Electron affinity
- thallium (Tl): 31 kJ/mol
- cerium (Ce): 58 kJ/mol
- zirconium (Zr): 42 kJ/mol
- uranium (U): 30 kJ/mol